Calculated properties

## YBi(PO4)2 [I-4m2], Y on Bi's site, in the growth that favours it most
r2SCAN with HSE06 band edges results
remark: further charges may be stable; Its formation energy is below zero at every Fermi level, so either the crystal takes up this defect in bulk, or a competing phase that would limit it isn't listed
E_f(q = 0, E_F = E_VBM): -0.16 eV

## In7Ir2Y [I4/mmm]
r2SCAN meta-GGA results
remark: metallic, and in good metals electrons carry most of the heat
B/G: 2.26
longitudinal wave speed c_L: 3.86 km/s
S-wave velocity V_S: 2.04 km/s
average sound velocity: 2.28 km/s
T_D: 240 K
minimum lattice thermal conductivity: 0.55 W/m-K

## 1T-TaSe2 [P-3m1], uniaxial strain ε = -0.8% along [11-20]
r2SCAN+D3(BJ) results
lowest optical phonon frequency at Γ (imaginary shown as negative): 154.4 cm^-1

## CuPbAg2F8 [P-1]
r2SCAN meta-GGA results
calculated E_g^dir: 0.38 eV
calculated SOC-corrected band gap: 0.35 eV

## Nb3ScBa4O12 [Im-3m]
r2SCAN meta-GGA results
modulus of hydrostatic compression: 170 GPa

## La6Ge2Bi [Immm]
r2SCAN meta-GGA results
density of states at the Fermi energy including spin-orbit interaction: 0.72 per eV per atom

## Ga4AuPdY2 [Amm2]
r2SCAN meta-GGA results
number of 4d electrons per yttrium atom in filled states: 2.1
centre of gravity of the occupied Y 4d states with respect to the Fermi energy: -2.69 eV
number of 4d electrons per palladium atom in filled states: 9.2
centre of gravity of the occupied Pd 4d states with respect to the Fermi energy: -3.59 eV
number of 5d electrons per gold atom in filled states: 9.5
centre of gravity of the occupied Au 5d states with respect to the Fermi energy: -5.59 eV

## Bi2Mg2La [P-3m1]
G0W0 from r2SCAN results
τ_e at 2 eV (G₀W₀): 1.3 fs
inelastic mean free path of electrons at 2 eV from one-shot GW: 0.5 nm
inelastic mean free path of electrons at 5 eV from one-shot GW: 0.7 nm
τ_h at 2 eV (G₀W₀): 15.8 fs
inelastic mean free path (IMFP) of 2 eV holes from G₀W₀: 6.9 nm

## InIrRuZr [F-43m]
r2SCAN meta-GGA results
interband ε_2 at 3 eV: 23
interband ε_2 at 5 eV: 12

## CaMgS2O8 [P-3m1]
r2SCAN+D3(BJ) results
remark: doubtful: it includes the strain energy of another functional's geometry
enthalpy of formation: -2.32 eV/atom

## junction between MgSSe (Se fraction 0.6875) and HgCdS (Hg fraction 0.25), strained to InP (001)
HSE06 with spin–orbit coupling results
conduction-band edge of Hg0.25Cd0.75S above that of MgS0.3125Se0.6875: -1.64 eV
valence-band edge of MgS0.3125Se0.6875 above that of Hg0.25Cd0.75S: -0.414 eV
calculated bandgap of MgS0.3125Se0.6875: 3.65 eV
calculated bandgap of Hg0.25Cd0.75S: 1.60 eV

## AuLiC2 [P-6m2]
r2SCAN with spin–orbit coupling results
hole-band spin splitting: 0.00 meV
magnitude of the conduction-band spin splitting: 0.00 meV

## GaIn2F5 [I4mm]
DFT-LDA results
lowest optical phonon frequency at Γ (imaginary shown as negative): 39.04 cm^-1

## T′-CuLa2O4 [I4/mmm], -0.75% isotropic strain within the (100) plane
DFT (PBEsol) results
V/N: 13.9 Å^3/atom
experiment: unstrained CuLa2O4 (Cmce): volume 13.58 Å³/atom (diffraction)

## AuKTe [P63/mmc]
r2SCAN+rVV10 results
density of states at the Fermi energy including spin-orbit interaction: 0.019 per eV per atom

## single-layer PtTe2 on a Mo (110) electrode
r2SCAN+rVV10 results
unrelaxed interfacial cleavage energy: 1.99 J/m²
out-of-plane spacing between the 2D layer and the electrode: 2.49 Å
work function Φ of the contact: 4.77 eV
sheet-induced vacuum level shift: -0.0907 eV